Values from experiment

When CoF3 (R-3c, hexagonal axes, 24 atoms per cell, diffraction) is measured, the cell volume is 290.3 Å³. Researchers measured Li2GeMo3O8 (P63mc, Z = 2, 293 K, diffraction) and found that its cell volume is 283.6 Å³.